Simulation summary

HSE06+D3 run on VSe₂H, 2D form, bilayer, one layer rotated by 180°, Se directly above H finished: lattice parameter a = 3.205 Å, thickness t measured between outermost atomic centres = 10.15 Å, center-to-center interlayer distance = 6.822 Å
r2SCAN meta-GGA run on SrAu₂Sn₂ in No. 129 finished: lattice parameter a = 4.691 Å, unit-cell edge length c = 11.44 Å, D_calc = 9.482 g/cm^3, average distance from each atom to its closest neighbor = 2.900 Å, average distance from Sr to its 16 nearest neighbors = 3.639 Å
vdW-DF-cx run on Tb4GaSbS9 in Aea2 finished: lattice parameter a = 13.433 Å, lattice constant b = 13.704 Å, unit-cell edge length c = 13.928 Å [measured: a = 13.53, b = 13.85, c = 14.05 Å (293 K, diffraction, on the paper's own axes)]
r2SCAN meta-GGA run on Ni₃In₂Se₂ in No. 166, at 16 GPa finished: lattice parameter a = 5.164 Å, unit-cell edge length c = 13.61 Å, D_calc = 8.937 g/cm^3, average distance from each atom to its closest neighbor = 2.353 Å, minimum distance from Se to its nearest neighbors = 2.235 Å, maximum first-shell Se–neighbour separation r_max = 2.235 Å [measured: Ni3In2Se2 (R-3m) at ambient pressure: a = 5.42, c = 14.214 Å (powder XRD)]
r2SCAN meta-GGA run on Y2SSe2 in Immm, +1.5% biaxial strain in the (100) plane finished: lattice parameter a = 3.967 Å, lattice constant b = 5.756 Å, unit-cell edge length c = 12.53 Å, D_calc = 4.270 g/cm^3, average distance from each atom to its closest neighbor = 2.803 Å, minimum distance from Y to its nearest neighbors = 2.782 Å
r2SCAN meta-GGA run on TiNbSi₄ in No. 22, [010] axis strained uniaxially by -1.2% finished: lattice parameter a = 4.804 Å, lattice constant b = 8.220 Å, unit-cell edge length c = 8.596 Å, D_calc = 4.953 g/cm^3, average distance from each atom to its closest neighbor = 2.539 Å, minimum distance from Nb to its nearest neighbors = 2.583 Å
revPBE run on Cs₂TlAgBr₆ in No. 225 finished: lattice parameter a = 11.545 Å [measured: a = 11.08 Å]
r2SCAN+rVV10 run on SnSb2Te4 in R-3m, Pd substituting for Sb, 1 in 8 finished: lattice parameter a = 4.282 Å, unit-cell edge length c = 41.07 Å, mean dopant-site bond length (CN = 6) = 2.867 Å, lattice volume change on a per-atom basis = -4.699 %
r2SCAN meta-GGA run on Ge₁₃Si in No. 146, P_Ge center (site 1 of 5), 3.85% P doping finished: lattice parameter a = 10.60 Å, unit-cell edge length c = 9.779 Å, mean dopant-site bond length (CN = 4) = 2.412 Å, lattice volume change on a per-atom basis = 0.198 %
r2SCAN+D3 run on barium hexaboride (BaB₆) in No. 221 finished: lattice parameter a = 4.253 Å [measured: a = 4.28 Å (CaB6 type, X-ray diffraction)]
DFT (PBEsol) run on tetragonal CsAuCl₃ perovskite in No. 139 finished: lattice parameter a = 7.327 Å, unit-cell edge length c = 10.835 Å [measured: a = 7.51, c = 10.89 Å (K7_6)]
r2SCAN meta-GGA run on YAg₂Al₂ in No. 69 finished: lattice parameter a = 5.910 Å, lattice constant b = 5.949 Å, unit-cell edge length c = 11.37 Å, D_calc = 5.957 g/cm^3, average distance from each atom to its closest neighbor = 2.718 Å, average distance from Y to its 16 nearest neighbors = 3.390 Å
DFT (PBE) run on B2 HfRu finished: lattice parameter a = 3.248 Å [measured: a = 3.233 Å (diffraction)]
r2SCAN meta-GGA run on Fe₇InN₂ in No. 225 finished: lattice parameter a = 7.691 Å
BLYP run on eitelite Na₂Mg(CO₃)₂ finished: lattice parameter a = 5.010 Å, unit-cell edge length c = 16.849 Å [measured: a = 4.939, c = 16.382 Å (single crystal, synchrotron single-crystal XRD)]
rev-vdW-DF2 run on UNI in No. 129 finished: lattice parameter a = 3.885 Å, unit-cell edge length c = 9.309 Å, D_calc = 8.957 g/cm^3, average distance from each atom to its closest neighbor = 2.623 Å [measured: a = 3.99, c = 9.206 Å (PbFCl type)]
r2SCAN meta-GGA run on Mo₂GaC MAX phase, Si_Ga center, 1/8 substitution finished: lattice parameter a = 3.070 Å, unit-cell edge length c = 12.92 Å, mean dopant-site bond length (CN = 12) = 2.859 Å, lattice volume change on a per-atom basis = -0.416 %
r2SCAN meta-GGA run on La5SiTe4 in I4/m finished: lattice parameter a = 10.22 Å, unit-cell edge length c = 6.447 Å
r2SCAN meta-GGA run on AgBiCr₂O₈ in No. 82, Cr-site vanadium (site 1 of 2), 1/8 substitution finished: lattice parameter a = 5.067 Å, unit-cell edge length c = 11.64 Å, mean dopant-site bond length (CN = 4) = 1.725 Å, lattice volume change on a per-atom basis = 0.080 %
r2SCAN meta-GGA run on Cu2HgSiSe4 in Pmn21, Nb substituting for Si, 1 in 4 finished: lattice parameter a = 8.105 Å, lattice constant b = 6.831 Å, unit-cell edge length c = 6.626 Å, mean dopant-site bond length (CN = 4) = 2.461 Å, lattice volume change on a per-atom basis = 1.767 %
r2SCAN+D3(BJ) run on SNF in No. 114, at 1 GPa finished: lattice parameter a = 8.959 Å, unit-cell edge length c = 4.078 Å, D_calc = 2.641 g/cm^3, average distance from each atom to its closest neighbor = 1.575 Å, minimum distance from S to its nearest neighbors = 1.545 Å, maximum first-shell S–neighbour separation r_max = 1.652 Å [measured: SNF (P-421c) at ambient pressure: a = 9.193, c = 4.299 Å (single crystal, X-ray diffraction); SNF (P-421c) at ambient pressure: density 2.326 g/cm³]
r2SCAN meta-GGA run on SrZn₃ in No. 59 finished: lattice parameter a = 4.283 Å, lattice constant b = 6.913 Å, unit-cell edge length c = 6.023 Å, D_calc = 5.284 g/cm^3, average distance from each atom to its closest neighbor = 2.748 Å, shortest interatomic distance = 2.560 Å
r2SCAN meta-GGA run on YPdAs in No. 187 finished: lattice parameter a = 4.258 Å, unit-cell edge length c = 3.860 Å, D_calc = 7.404 g/cm^3, average distance from each atom to its closest neighbor = 2.681 Å
DFT (PBEsol) run on ScOs₂ in No. 227 finished: lattice parameter a = 7.318 Å, D_calc = 14.42 g/cm^3, average distance from each atom to its closest neighbor = 2.736 Å